Simulation summary

Calculations on Zr5IrCu4 (P4/mmm) with r2SCAN meta-GGA yield a volume of 17.4 Å³/atom.
With r²SCAN+rVV10, we obtain for monoclinic dimethylarsinic acid (C2H7AsO2) a volume of 9.3 Å³/atom. In the lab, C2H7AsO2 (C2/c) shows a volume of 9.77 Å³/atom (200 K, diffraction).